DFT results

Within r²SCAN, Ag1 Al3 Au4 Sr2 (space group P-4m2, #115) (remark: metallic, and in good metals electrons carry most of the heat) is found to have a bulk over shear modulus of 4.66, a longitudinal sound speed of 3.38 km/s, a transverse sound speed of 1.38 km/s, a mean sound speed of 1.56 km/s, a Debye temperature of 167 K and a minimum lattice thermal conductivity of 0.44 W/(m K).
Within HSEsol, RbMnP (space group P4/nmm) (remark: doubtful: the result may owe much to the strain of another method's geometry) is found to have a largest spin moment on one atom of 3.358 μB. Experimentally, it has an ordered moment of 3.87 μB (powder, for Mn, 12.5 K, neutron diffraction).
Within r²SCAN+U, K4Fe3F12 (space group C2/m) is found to have an other spins edge below the valence band top of 2.07 eV and an other spins edge above the conduction band bottom of 1.97 eV.
Within r²SCAN+U+rVV10 shifted to the HSE06 gap, Fe3 H10 N1 O14 S2 (space group C2, #5) is found to have a refractive index at 589 nm (at 17° from a) of 1.77, a refractive index at 589 nm (at 50° from c) of 1.82 and a refractive index at 589 nm (along b) of 1.84. In experiments on Fe3 H10 N1 O14 S2 (ammoniojarosite, R-3m), the refractive index is 1.8 (at 589 nm, in the basal plane).
Al7 Ga1 N8 (space group Cm, #8) (T = 600 K) was studied in r²SCAN, where its cubic forces at classical thermal displacements percent of harmonic equals 17 and its four phonon percent of heat carrying phonons scattering equals 4.
Cd3 Cu2 O5 (space group C2/c, #15) (start: r²SCAN+U) was studied in G0W0@r²SCAN+U with spin-orbit coupling, where its splitting of the conduction edge between the spins by G0W0 from r2SCAN+U with spin-orbit coupling equals 0.20 eV.
Ba1 Ca1 Mg1 O8 Si2 Sr1 (space group P3m1, #156) was studied in r²SCAN, where its electron density of states mass equals 0.44 m_e, its effective density of conduction states at 300 K equals 7.4e+18 per cm³, its distance to the next conduction band equals 0.36 eV, its hole mass equals 4.4 m_e, its hole density of states mass equals 9.4 m_e and its effective density of valence states at 300 K equals 7.2e+20 per cm³.
Ca5 In4 Pd1 (space group P4/mmm, #123) was studied in r²SCAN, where its reflectance (450 nm) equals 52 %, its reflectance (550 nm) equals 57 %, its reflectance (633 nm) equals 70 % and its reflectance (650 nm) equals 70 %.